[r²SCAN+rVV10] Sn3O4 (tritin tetroxide) in P21/c (remark: without LO-TO splitting): ω_max(Γ) = 722 1/cm [measured: Sn3O4 (monoclinic, P21/c): highest zone-centre phonon 700 cm⁻¹ (film, 295 K, Raman)]
[DFT (r2SCAN)] CF2GdKO3 in Fddd: modulus of the gadolinium nuclear quadrupole coupling e²Qq/h = 311 MHz, position of the highest-frequency peak in the gadolinium NQR spectrum = 177 MHz, principal EFG component V_zz at the C site = 3.10 ×10²¹ V/m², η_Q(C) = 0.09, principal EFG component V_zz at the F site = 2.07 ×10²¹ V/m², η_Q(F) = 0.44
[DFT (r2SCAN)] Mg3ZrRh4 in P4/mmm: g(E_F) = 0.36 per eV per atom
[hybrid DFT (HSE06)] Ge5SSe2Te2 in R3m: calculated bandgap = 0.43 eV
[r²SCAN + SOC] ilmenite-type ZnSnO3 in R-3, electrons: (PF/τ)_max (300 K) = 2.0 ×10¹⁰ W/(m K² s), (PF/τ)_max (600 K) = 5.4 ×10¹⁰ W/(m K² s), (PF/τ)_max (900 K) = 9.7 ×10¹⁰ W/(m K² s)
[DFT (r2SCAN)] Mg in place of In at the interface of Au(001) on InP(001), 1.43×10¹⁴ per cm² (remark: a lone dopant may differ; an idealized interface; this method failed its lab check on Si and Ge): n-type Schottky barrier height = 0.52 eV, hole Schottky barrier height = 0.51 eV
[r²SCAN+U] Cu3NiO9P2 in P21/c: E(VB) − E(VB−1) in the spin channel of the valence-band maximum = 0.09 eV
[hybrid DFT (HSE06)] AgP2 (silver diphosphide) in P21/c, (100) surface, Ag-terminated, with P beneath, from the bulk band edges: E_vac − E_CBM = 2.81 eV